Simulation summary

Q: What does DFT-r2SCAN give for AcCaSi (P6₃/mmc)?
A: The volume is 29.6 Å³ per atom.

Task: estimate the PET-OMAD-S (machine-learned potential) result for zinc-blende GaP (F-43m).
Answer: volume 20.1 Å³ per atom
Experiment gives it a volume of 20.24 Å³/atom (diffraction).

Q: What does r²SCAN+U+rVV10 give for Fe3O2Br5 (Pmn21)?
A: The volume is 25.4 Å³ per atom.

Q: What does DFT-r2SCAN give for fcc Sn?
A: The volume is 27.4 Å³ per atom.
In experiments on Sn (I41/amd), the volume is 27.05 Å³/atom (diffraction).